Simulation summary

At the PW91 level, ordered Mg2Sn0.5Si0.5O4 (C2/m) shows a calculated electronic band gap of 3.06 eV.
At the r2SCAN+rVV10 level, KNaMn2O4 (P21/m) shows a maximum local moment m_max of 3.20 Bohr magnetons, a saturation magnetization of 0.00 T and a min(E_non-FM) − EFM of -98.7 meV per magnetic atom.
According to r2SCAN0, vaterite calcium carbonate (C2 model) has an enthalpy of formation of -2.46 eV/atom. As measured, CaCO3 (trigonal, R-3c) has a formation enthalpy of -1207 kJ/mol.
At the DFT (PBEsol) level, LuCdGe (P63mc) shows a calculated electronic band gap of 0.00 eV.
At the DFT (PBE) level, Mn4Si3S (R3) shows an enthalpy of formation of -0.34 eV/atom.
At the DFT (r2SCAN) level, LiNiZnSb (F-43m) shows an average volume per atom of 14.6 A^3/atom.
According to DFT (r2SCAN), CaCl2 (R-3m) has an average volume per atom of 29.0 A^3/atom. Experimentally, CaCl2 (Pnnm) has a volume of 28.09 Å³/atom (diffraction).
At the DFT (r2SCAN) level, RbAg2FeV2O8 (P-3) shows a density ρ of 5.09 g/cm3, a ΔE vs. competing phases of -7 meV per atom and an atomization energy per atom of 5.00 eV/atom.